| crystal | space group | system | method | remark | theoretical band gap [eV] | measured |
|---|---|---|---|---|---|---|
| Fe6AlGaSi4 | P6/mmm | - | HSE06 hybrid DFT | - | 0.00 | - |
| NaAlZr2O6 | Pmm2 | - | HSE06@PBE | - | 3.99 | - |
| Sr4Ti3O10 | I4/mmm | -1% biaxial strain in the (001) plane | HSE06 hybrid DFT | - | 3.32 | Sr4Ti3O10 (I4/mmm): band gap 3.39 eV (film, 49.3 nm, in the basal plane, ellipsometry and reflectivity) |
| YCuSnS3 | P21/m | - | HSE06 hybrid DFT | - | 2.09 | - |
| VPd2Cu2 | C2/m | - | r2SCAN meta-GGA | - | 0.00 | - |
| Ba3Ga2SnSi | Imm2 | - | HSE06 hybrid DFT | - | 0.00 | - |
| 15R-ZnS | - | - | HSE06 hybrid DFT | - | 3.41 | ZnS (phase not stated): band gap 3.66 eV (300 K, direct) |
| CoFe2Br8 | C2/m | - | HSE06 hybrid DFT | - | 2.82 | - |
| PdCu2Au2 | Cmc21 | - | HSE06 hybrid DFT | - | 0.00 | - |
| BaScAgSe3 | P21/m | +1.6% biaxial strain in the (001) plane | DFT-LDA | - | 0.68 | - |
| PdGa5 | I4/mcm | - | DFT-LDA | - | 0.00 | band gap 0 eV (a metal, no gap) |
| SrCaPb | Pnma | - | HSE06 hybrid DFT | - | 0.65 | - |
| Hf2ZrCo9 | R-3m | - | r2SCAN meta-GGA | - | 0.00 | - |
| Y3PdZn2 | P-3m1 | - | r2SCAN+SOC | - | 0.00 | - |
| Na2Sc2HfSe6 | C2/m | - | r2SCAN+rVV10 | - | 1.39 | - |
| K2LaPrS4 | P2/m | - | r2SCAN+rVV10 | 4f levels left out | 2.72 | - |